First-principles data

tetragonal Ca₂ZnN₂ (I4/mmm) by r2SCAN => ΔE_f -0.89 eV/atom; vs expt.: formation enthalpy -0.785 eV/atom (298 K, calorimetry)
PaSe2Cl (P21/m) by optB86b-vdW => ΔE_f -1.53 eV/atom
open-framework Si (Si24) (Cmcm) by r2SCAN => ΔE_f 0.11 eV/atom
PtThTe (I4/mmm) by r2SCAN => ΔE_f -1.26 eV/atom
tetragonal CuAuSn (I4/mmm) by PBEsol => ΔE_f -0.13 eV/atom
monoclinic SrCa₂WO₆ (Pc) by PBE0 => ΔE_f -2.86 eV/atom
tetragonal Ba₂FeIF₆ (P4/mmm) by r²SCAN+U => ΔE_f -3.05 eV/atom
hexagonal Zr₂InN (P6₃/mmc) by PBEsol => ΔE_f -1.22 eV/atom
hexagonal SiSe₂ (P6₃/mmc) by PET-OMat-S (machine-learned potential) (remark: doubtful: it includes the strain energy of another functional's geometry) => ΔE_f 0.08 eV/atom; vs expt.: SiSe2 (phase not stated): formation enthalpy -177.6 kJ/mol (single crystal, 298.15 K, fluorine combustion calorimetry)
WO3 (Pnma) by r²SCAN+rVV10 => ΔE_f -2.26 eV/atom; vs expt.: WO3 (monoclinic, P21/c): formation enthalpy -842.7 kJ/mol (298 K)
LuRu2Sn (Fm-3m) by PET-OMAD-S (machine-learned potential) => ΔE_f -0.41 eV/atom
trigonal ThBe₂H₃ (P3̄m1) by r2SCAN => ΔE_f -0.15 eV/atom